Simulation summary

Crystal & Symmetry & System & Theory & Remark & Result & expt. \\
\hline
Ba$_2$PCl & R-3m & temperature: 300 K & r²SCAN+rVV10 & - & upper cut-off frequency enclosing 50% of the integrated spectral thermal conductivity κ(ω) for 100 nm grains 56 cm⁻¹; upper cut-off frequency enclosing 90% of the integrated spectral thermal conductivity κ(ω) for 100 nm grains 99 cm⁻¹ & - \\
Ba8Ta9O27 & P4/mmm & - & r2SCAN & - & enthalpy of formation -3.2 eV atom⁻¹ & - \\
ScPSe$_4$ & P-1 & - & r²SCAN with spin–orbit coupling & The undoped crystal's own electrons and holes change the coefficient by 10 μV/K or more up to 10¹⁸ per cm³ at 900 K, and the second set's often at heavier doping and lower temperature too. Those values hang on the gap, and on giving electrons and holes the same relaxation time. r2SCAN usually makes a gap too narrow. HSE06 gives these bands a gap of 1.72 eV & undoped conductivity σ divided by scattering time τ at 600 K 9.4e-05 ×10¹⁸ per Ω m s; undoped conductivity σ divided by scattering time τ at 900 K 0.0071 ×10¹⁸ per Ω m s & - \\
Sc7Ga2Te2 & Imm2 & neutral Sc vacancy, site 4d at 0 0.13 0.4, Sc-rich & r2SCAN & - & energy of formation with atoms fixed at their unrelaxed positions 1.73 eV; change in total magnetic moment 2.3 μ_B & - \\
CrNbTe4 & P2/m & - & r²SCAN+rVV10 & - & DOS at E$_F$ with SOC 0.29 per eV per atom & - \\
NiAg$_2$CuIn$_2$ & P3m1 & - & PBEsol & - & V/N 16 A^3/atom & - \\
SnSbAsSe & R3m & - & r²SCAN+rVV10 & - & electric field gradient V$_{zz}$ at As -5.59 ×10²¹ V/m²; arsenic electric field gradient (EFG) asymmetry parameter 0.00; magnitude of the As quadrupole coupling constant 42.1 MHz; frequency of the uppermost As NQR line 21.0 MHz; electric field gradient V$_{zz}$ at Se -1.93 ×10²¹ V/m²; selenium electric field gradient (EFG) asymmetry parameter 0.00 & - \\
Pr$_3$Ni$_2$Ga$_2$ & Pbcm & - & r2SCAN & - & per-atom electron population of the occupied Ga(4p) states 2.4; gallium 4p band centre (filled states only, Fermi level at zero) -1.95 eV & - \\
m-zirconium(IV) oxide & - & Ge-F pair (Ge$_{\mathrm{Zr}}$–F$_{\mathrm{i}}$) & HSE06 & Ge_Zr–F_i can rearrange into a lower defect & total magnetic moment in charge state 0 1 μ_B; total magnetic moment in charge state -1 0 μ_B; total magnetic moment in charge state -3 0 μ_B & - \\
C$_{16}$H$_{11}$AgF$_2$N$_3$O$_2$P & P-1 & - & r²SCAN+rVV10 & - & Bader volume averaged over Ag sites 20.6 Å3; Bader volume averaged over C sites 11.0 Å3; Bader volume averaged over P sites 3.0 Å3; Bader volume averaged over O sites 18.8 Å3; Bader volume averaged over N sites 16.0 Å3; Bader volume averaged over H sites 6.3 Å3 & - \\
CoAu2Zn5 & I4/mmm & - & r2SCAN & - & modulus of the Co atomic spin moment with SO coupling 1.68 μ_B & - \\
IrSiS & P2$_1$/c & - & r²SCAN with spin–orbit coupling & The undoped crystal's own electrons and holes change the coefficient by 10 μV/K or more up to 10¹⁸ per cm³ at 900 K, and the second set's often at heavier doping and lower temperature too. Those values hang on the gap, and on giving electrons and holes the same relaxation time. r2SCAN usually makes a gap too narrow. HSE06 gives these bands a gap of 1.75 eV & intrinsic Seebeck coefficient along the direction of highest electrical conductivity at 600 K 85 uV/K; intrinsic Seebeck coefficient along the direction of highest electrical conductivity at 900 K 25 uV/K; intrinsic thermopower along the second most conductive direction at 600 K 427 uV/K; intrinsic thermopower along the second most conductive direction at 900 K 418 uV/K; intrinsic Seebeck coefficient along the least conductive principal axis at 600 K 648 uV/K; intrinsic Seebeck coefficient along the least conductive principal axis at 900 K 354 uV/K & - \\
CaNi$_4$O$_8$ & R-3m & uniaxially strained by -1.5% along [0001] & PBEsol & - & V/N 12 A^3/atom & - \\
N & P21 & at 3 GPa & PBEsol+D3(BJ) & - & theoretical band-gap energy 6.3 eV & N2 (Pa-3): optical gap 8.5 eV (film, 6 K, VUV absorption) \\
ScAgGa & P6$_3$/mmc & - & r2SCAN & - & density of states at the Fermi energy 0.59 per eV per atom & - \\
ZrTiN$_2$ & P-6m2 & - & PBEsol+DMFT & - & theoretical band-gap energy 0.0 eV & - \\
BaLa2MgRu & P4/mmm & - & r2SCAN & - & stiffness matrix element C$_{11}$ 83.8 GPa; stiffness matrix element C$_{12}$ 34.7 GPa; stiffness matrix element C$_{13}$ 15.5 GPa; stiffness matrix element C$_{33}$ 56.1 GPa; stiffness matrix element C$_{44}$ 13.3 GPa; stiffness matrix element C$_{66}$ 21.4 GPa & - \\
HfTa2Mo & P4/mmm & - & r2SCAN & - & density of states at the Fermi energy 1.21 per eV per atom & - \\
CrSnF$_4$ & I4$_1$md & - & r²SCAN+U & - & mean local plus induced spin moment per Cr atom 4 μ_B & - \\
RuAl(110)/GaS monolayer contact & - & - & r²SCAN+rVV10 & - & work per unit area to rigidly separate the interface 1.33 J/m²; height of the monolayer above the substrate surface 2.35 Å; work function Φ of the contact 4.84 eV; E$_{vac}$(with sheet) − E$_{vac}$(without sheet) -0.435 eV & - \\
CoSc$_7$Cl$_{12}$ & R-3 & electrons as charge carriers & HSE06 with spin–orbit coupling & The electrons are so heavy that they may hop rather than move in bands, which the calculation assumes & S (900 K, doping 1e+18 cm⁻³) 326 uV/K; S (900 K, doping 1e+19 cm⁻³) 314 uV/K; S (900 K, doping 1e+20 cm⁻³) 102 uV/K; S (900 K, doping 1e+21 cm⁻³) -188 uV/K & - \\
Na$_2$InSnCl$_5$ & Cmc2$_1$ & - & r²SCAN+rVV10 & - & theoretical direct band gap with SOC 2.59 eV & - \\
C$_4$N$_4$S$_3$ & Pbcn & - & r²SCAN+rVV10 & - & theoretical band-gap energy 3.0 eV & - \\
C4H13Cl2N5O2 & C2/c & - & r²SCAN+rVV10 & - & modulus of rigidity 5.3 GPa; Young modulus 14.4 GPa; negative ratio of transverse to axial strain 0.36; mass density 1.55 g/cc; bulk modulus of elasticity 14.2 GPa; universal anisotropy factor A$_U$ 16 & - \\
UOBr & R-3m & - & r²SCAN+rVV10 & - & largest sphere-integrated spin magnetic moment 2.15 μ_B & - \\
CaNiCu11 & C2/m & - & r2SCAN & - & plasma energy 5.49 eV; v$_F$,rms 6.37 ×10⁵ m/s; electrical resistivity times electron MFP 10.9 ×10⁻¹⁶ Ω m²; ω$_p$,min 5.28 eV; largest intraband plasma frequency 5.68 eV; ρλ product along the best axis 10.1 ×10⁻¹⁶ Ω m² & - \\
niobium(II) oxide (NbO) & Pm-3m & (110) surface, NbO-terminated, with Nb$_2$O$_2$ beneath and, on the other side, Nb$_2$O$_2$-terminated, with NbO beneath & r2SCAN & - & averaged surface energy E$_{surf}$ 2.53 J/m²; tensile surface stress averaged over both faces and all in-plane directions 1.5 N/m & - \\
TlAgInBr$_5$ & C2/c & - & r²SCAN+rVV10 & - & Bader volume averaged over Tl sites 32.7 Å3; Bader volume averaged over Ag sites 21.9 Å3; Bader volume averaged over In sites 19.4 Å3; Bader volume averaged over Br sites 38.4 Å3 & - \\
MgSnP$_2$O$_7$ & P-1 & - & r2SCAN & - & stiffness matrix element C$_{44}$ 44.0 GPa; stiffness matrix element C$_{55}$ 36.5 GPa; stiffness matrix element C$_{66}$ 19.3 GPa; stiffness matrix element C$_{14}$ -5.8 GPa; stiffness matrix element C$_{15}$ 13.3 GPa; stiffness matrix element C$_{16}$ -11.0 GPa & - \\
Fe$_5$Co$_3$ & Pn-3m & - & r2SCAN & - & enthalpy of formation -0.1 eV atom⁻¹ & - \\
CuFeCm2O6 & P21/c & - & r²SCAN+U & - & energy above the convex hull 26 meV per atom; mass density 10.2 g/cc; net magnetic moment 3 μB per formula unit; DFT+SOC formation energy -2.423 eV atom⁻¹ & - \\
Cd3Hg3Se2Te4 & Cm & +1.2% uniaxial strain along [010] & Stillinger-Weber (force field) & - & lowest optical phonon frequency at Γ (imaginary shown as negative) 40.78 cm⁻¹ & - \\